Calculated properties

face-centered cubic iridium, under uniaxial strain of +2.4% in the [001] direction by PET-MAD-S 1.6 (machine-learned potential) => V/N 14.5 Å³ per atom [lab value: unstrained Ir (Fm-3m): volume = 14.15 Å³/atom (diffraction)]